r2SCAN predicts that C36 TiCo2 in No. 194 has a shear modulus of 62 GPa and a Young's modulus of 165 GPa.
r2SCAN+rVV10 gives K4NbAlAs4 in No. 23 a shear modulus of 11 GPa and a Young's modulus of 28 GPa.
r2SCAN predicts that Mg2Sn2Sb3N in No. 5 has a shear modulus of 22 GPa and a Young's modulus of 57 GPa.
r2SCAN predicts that Ti3TaAl2N2 in No. 156 has a shear modulus of 127 GPa, a Young's modulus of 308 GPa, a ν of 0.22, a density of 6.37 g/cc, a bulk modulus of elasticity of 182 GPa and a universal elastic anisotropy index of 0.06.
r2SCAN predicts that Na2BeB2O5 in No. 15 has a shear modulus of 33.8 GPa, a Young's modulus of 86.1 GPa, a ν of 0.27, a density of 2.53 g/cc, a bulk modulus of elasticity of 46.7 GPa and a universal elastic anisotropy index of 4.1.
r2SCAN predicts that Y2(CN2)3 in No. 167 has a shear modulus of 22.2 GPa, a Young's modulus of 60.9 GPa, a ν of 0.37, a density of 2.77 g/cc, a bulk modulus of elasticity of 67.3 GPa and a universal elastic anisotropy index of 3.0.
r2SCAN+U+rVV10 gives TlFeBr3 in No. 62 a shear modulus of 13.1 GPa, a Young's modulus of 34.1 GPa, a ν of 0.30, a density of 6.03 g/cc, a bulk modulus of elasticity of 28.1 GPa and a universal elastic anisotropy index of 0.63.
r2SCAN gives HfPd4Pt3 in No. 71 a shear modulus of 79.2 GPa, a Young's modulus of 211 GPa, a ν of 0.33, a density of 15.9 g/cc, a bulk modulus of elasticity of 210 GPa and a universal elastic anisotropy index of 0.58.
r2SCAN gives V3Mn4Fe in No. 123 a shear modulus of 72.6 GPa, a Young's modulus of 173 GPa, a ν of 0.19, a density of 6.81 g/cc, a bulk modulus of elasticity of 90.3 GPa and a universal elastic anisotropy index of 0.28.
r2SCAN predicts that GdLu7Mo12O48 in No. 1 has a shear modulus of 34 GPa and a Young's modulus of 84 GPa.
When Mo (Im-3m) is measured, the shear modulus is 125.6 GPa, the Young's modulus is 329 GPa (bcc), the Poisson's ratio is 0.293 (bcc, 298 K), the density is 10.2 g/cm³ (bc cubic, 293 K) and the bulk modulus is 273 GPa (bcc, 298 K). r2SCAN predicts that Mo has a shear modulus of 127 GPa, a Young's modulus of 330 GPa, a ν of 0.30, a density of 10.2 g/cc, a bulk modulus of elasticity of 274 GPa and a universal elastic anisotropy index of 0.25.
r2SCAN gives La4YMg5 in No. 123 a shear modulus of 20.4 GPa, a Young's modulus of 51.3 GPa, a ν of 0.25, a density of 4.14 g/cc, a bulk modulus of elasticity of 34.9 GPa and a universal elastic anisotropy index of 3.7.
r2SCAN+rVV10 predicts that AuGaTe2 in No. 122 has a shear modulus of 21 GPa and a Young's modulus of 56 GPa.
r2SCAN+rVV10 gives GeIr2Se5 in P2/m a shear modulus of 34.2 GPa, a Young's modulus of 84.7 GPa, a ν of 0.24, a density of 8.29 g/cc, a bulk modulus of elasticity of 39.1 GPa and a universal elastic anisotropy index of 3.2.
r2SCAN gives SrGe2F6 in No. 15 a shear modulus of 10.0 GPa, a Young's modulus of 25.1 GPa, a ν of 0.25, a density of 3.40 g/cc, a bulk modulus of elasticity of 14.4 GPa and a universal elastic anisotropy index of 3.4.
Experiment gives AuSn (P63/mmc) a Young's modulus of 71 GPa (resonance). Experiment gives AuSn (hexagonal, P63/mmc) a Poisson's ratio of 0.3 (resonance). Experiment gives AuSn (δ, NiAs type, P63/mmc) a density of 11.74 g/cm³. r2SCAN gives AuSn in No. 225 a shear modulus of 11.7 GPa, a Young's modulus of 33.4 GPa, a ν of 0.43, a density of 11.4 g/cc, a bulk modulus of elasticity of 82.1 GPa and a universal elastic anisotropy index of 94.
r2SCAN gives HfGa4C4 in No. 164 a shear modulus of 119 GPa and a Young's modulus of 288 GPa.
r2SCAN predicts that HfCrGe in P-62m has a shear modulus of 94.0 GPa, a Young's modulus of 229 GPa, a ν of 0.22, a density of 10.2 g/cc, a bulk modulus of elasticity of 135 GPa and a universal elastic anisotropy index of 0.35.
r2SCAN gives Sc2Zr2Ir3 in No. 166 a shear modulus of 66.0 GPa, a Young's modulus of 173 GPa, a ν of 0.31, a density of 10.5 g/cc, a bulk modulus of elasticity of 153 GPa and a universal elastic anisotropy index of 0.55.
r2SCAN+rVV10 gives HfTeSe in No. 11 a shear modulus of 21 GPa and a Young's modulus of 50 GPa.
r2SCAN predicts that Y2ZrFe9 in R-3m has a shear modulus of 54.8 GPa, a Young's modulus of 142 GPa, a ν of 0.30, a density of 7.00 g/cc, a bulk modulus of elasticity of 116 GPa and a universal elastic anisotropy index of 0.09.
r2SCAN gives Pt4Cu5 in No. 139 a shear modulus of 64.3 GPa, a Young's modulus of 175 GPa, a ν of 0.36, a density of 15.3 g/cc, a bulk modulus of elasticity of 210 GPa and a universal elastic anisotropy index of 1.6.
r2SCAN+rVV10 gives Ra5Sb4Te3 in No. 12 a shear modulus of 14 GPa and a Young's modulus of 36 GPa.
r2SCAN predicts that IrAu2Zn8 in No. 71 has a shear modulus of 27.8 GPa, a Young's modulus of 77.6 GPa, a ν of 0.39, a density of 11.1 g/cc, a bulk modulus of elasticity of 121 GPa and a universal elastic anisotropy index of 6.8.